DFT results

| Formula | Space group | System | Theory | Electronic heat capacity coefficient γ [mJ/(mol K²)] | measured |
|---|---|---|---|---|---|
| Mn4V3Si | R-3m, #166 | -1% uniaxial strain along [1-100] | PBEsol+DMFT | 26.808 | - |
| GaV2 | - | (110)-oriented film, about 11 Å thick, with Ge for the outermost Ga | PBEsol+DMFT | 16.554 | - |
| HfCrIr2 | P2/m | - | PBEsol+DMFT | 12.008 | - |
| shandite-type Tl2Pd3S2 | - | - | PBEsol+DMFT | 7.637 | - |
| Ga4Ag3PdBa2 | P-4m2, #115 | - | PBEsol+DMFT | 12.94 | - |
| In5RhSc | P4/mmm, #123 | - | PBEsol+DMFT | 5.670 | - |
| Zr4MoHfN6 | Pm, #6 | +2.4% uniaxial strain along [001], other dimensions held | PBEsol+DMFT | 9.60 | - |
| perovskite NiLaO3 | R-3c, #167 | - | PBEsol+DMFT | 9.360 | Sommerfeld coefficient = 11.7 mJ/(mol K²) (on a single crystal) |
| NiPt3Si4Ge4 | P4/mmm | - | PBEsol+DMFT | 10.91 | - |
| Cr8V3Ti | P-4m2, #115 | - | PBEsol+DMFT | 33.35 | - |
| TiZrHf4N2 | Cmmm, #65 | 1 + 1 superlattice | PBEsol+DMFT | 10.960 | - |
| CuRu4 | I4/m, #87 | +1.8% shear strain between [100] and [001] | PBEsol+DMFT | 18.185 | - |
| NbHfN2 | Pmm2, #25 | - | PBEsol+DMFT | 5.820 | - |
| V2CTe | P63/mmc, #194 | - | PBEsol+DMFT | 12.168 | - |
| Ni7Ir | Fm-3m, #225 | +3% uniaxial strain along [001] | PBEsol+DMFT | 80.32 | - |
| LaLuCu2O5 | Cm | - | PBEsol+DMFT | 12.420 | - |